First-principles data

Calculations on lanthanum manganese scandium selenide (La2MnScSe5) [Cmc21, orthorhombic] with r2SCAN yield a convex hull distance ΔE_hull of 51 meV per atom, a cohesive energy of 5.00 eV/atom, an electronic DOS g(EF) of 0.48 per eV per atom, a Sommerfeld parameter γ from the bare DOS at EF of 10.08 mJ/(mol K²) and a theoretical density of 5.76 g/cc.
With r2SCAN, we obtain for the Pt-Al compound Pt2Al [Pnma, orthorhombic] a convex hull distance ΔE_hull of 0.0 meV per atom, a cohesive energy of 5.89 eV/atom, an electronic DOS g(EF) of 0.36 per eV per atom, a Sommerfeld parameter γ from the bare DOS at EF of 2.55 mJ/(mol K²), a theoretical density of 15.82 g/cc and a DFT+SOC formation energy of -0.863 eV/atom. In experiments on Pt2Al (Pmma), the formation enthalpy is -264 kJ/mol (quoted from the de Boer 1988 and Pretorius 1991 compilations).
With r2SCAN, we obtain for Mg2IrPd [P4/mmm] a convex hull distance ΔE_hull of 17 meV per atom, a cohesive energy of 4.21 eV/atom, an electronic DOS g(EF) of 0.28 per eV per atom, a Sommerfeld parameter γ from the bare DOS at EF of 2.64 mJ/(mol K²), a theoretical density of 9.51 g/cc and a DFT+SOC formation energy of -0.531 eV/atom.
With r2SCAN, we obtain for Zr2MoGe2 [P4/mbm] a convex hull distance ΔE_hull of 14 meV per atom, a cohesive energy of 5.69 eV/atom, an electronic DOS g(EF) of 0.30 per eV per atom, a Sommerfeld parameter γ from the bare DOS at EF of 3.55 mJ/(mol K²) and a theoretical density of 7.88 g/cc.
With r2SCAN+U, we obtain for zinc nickel rhodium oxide (ZnNiRhO4) [Imma, orthorhombic] a convex hull distance ΔE_hull of 6 meV per atom, an electronic DOS g(EF) of 0.37 per eV per atom, a Sommerfeld parameter γ from the bare DOS at EF of 6.09 mJ/(mol K²) and a theoretical density of 6.50 g/cc.
With r2SCAN, we obtain for B2 GaCo a convex hull distance ΔE_hull of 0.0 meV per atom, a cohesive energy of 3.97 eV/atom, an electronic DOS g(EF) of 0.31 per eV per atom, a Sommerfeld parameter γ from the bare DOS at EF of 1.48 mJ/(mol K²) and a theoretical density of 9.17 g/cc.
Calculations on manganese vanadium telluride (Mn2V3Te8) [C2/m, monoclinic] with r2SCAN+rVV10 yield a convex hull distance ΔE_hull of 102 meV per atom, a cohesive energy of 3.66 eV/atom, an electronic DOS g(EF) of 0.46 per eV per atom, a Sommerfeld parameter γ from the bare DOS at EF of 14.2 mJ/(mol K²), a theoretical density of 6.32 g/cc and a DFT+SOC formation energy of -0.451 eV/atom.
Calculations on the Ti-Ta-Fe compound TiTa4Fe5 [P4/mmm, tetragonal] with r2SCAN yield a convex hull distance ΔE_hull of 43 meV per atom, a cohesive energy of 6.06 eV/atom, an electronic DOS g(EF) of 0.61 per eV per atom, a Sommerfeld parameter γ from the bare DOS at EF of 14.4 mJ/(mol K²), a theoretical density of 12.35 g/cc and a DFT+SOC formation energy of -0.092 eV/atom.
With r2SCAN, we obtain for BaSrScO4 [I4mm] a convex hull distance ΔE_hull of 107 meV per atom, a cohesive energy of 5.74 eV/atom, an electronic DOS g(EF) of 0.52 per eV per atom, a Sommerfeld parameter γ from the bare DOS at EF of 8.54 mJ/(mol K²) and a theoretical density of 5.01 g/cc.
Calculations on the Y-Ru compound Y2Ru [I4/mmm, tetragonal] with r2SCAN+rVV10 yield a convex hull distance ΔE_hull of 1 meV per atom, a cohesive energy of 5.43 eV/atom, an electronic DOS g(EF) of 0.39 per eV per atom, a Sommerfeld parameter γ from the bare DOS at EF of 2.73 mJ/(mol K²) and a theoretical density of 6.19 g/cc.
Calculations on Ca5Pd4Au [P4/mmm] with r2SCAN yield a convex hull distance ΔE_hull of 19 meV per atom, a cohesive energy of 3.72 eV/atom, an electronic DOS g(EF) of 0.35 per eV per atom, a Sommerfeld parameter γ from the bare DOS at EF of 8.3 mJ/(mol K²), a theoretical density of 6.24 g/cc and a DFT+SOC formation energy of -0.695 eV/atom.
With r2SCAN, we obtain for the La-Pd-Sn compound La4PdSn [P21/m, monoclinic] a convex hull distance ΔE_hull of 72 meV per atom, a cohesive energy of 4.44 eV/atom, an electronic DOS g(EF) of 1.04 per eV per atom, a Sommerfeld parameter γ from the bare DOS at EF of 14.76 mJ/(mol K²), a theoretical density of 7.04 g/cc and a DFT+SOC formation energy of -0.594 eV/atom.
With r2SCAN, we obtain for lanthanum aluminum silicide (La3AlSi2) [Pnma, orthorhombic] a convex hull distance ΔE_hull of 32 meV per atom, a cohesive energy of 4.81 eV/atom, an electronic DOS g(EF) of 0.57 per eV per atom, a Sommerfeld parameter γ from the bare DOS at EF of 8.10 mJ/(mol K²) and a theoretical density of 5.10 g/cc.
Calculations on barium zirconium selenide (BaZr4Se8) [R-3m, rhombohedral] with r2SCAN+rVV10 yield a convex hull distance ΔE_hull of 20 meV per atom, a cohesive energy of 5.39 eV/atom, an electronic DOS g(EF) of 0.36 per eV per atom, a Sommerfeld parameter γ from the bare DOS at EF of 11.2 mJ/(mol K²) and a theoretical density of 4.89 g/cc.
With r2SCAN+rVV10, we obtain for CaHf3TiSe8 [R-3m] a convex hull distance ΔE_hull of 16 meV per atom, a cohesive energy of 5.37 eV/atom, an electronic DOS g(EF) of 0.22 per eV per atom, a Sommerfeld parameter γ from the bare DOS at EF of 6.6 mJ/(mol K²), a theoretical density of 6.34 g/cc and a DFT+SOC formation energy of -1.615 eV/atom.
Calculations on Ti3VN [Pm-3m] with r2SCAN yield a convex hull distance ΔE_hull of 82 meV per atom, a cohesive energy of 5.50 eV/atom, an electronic DOS g(EF) of 0.68 per eV per atom, a Sommerfeld parameter γ from the bare DOS at EF of 8.00 mJ/(mol K²) and a theoretical density of 4.98 g/cc.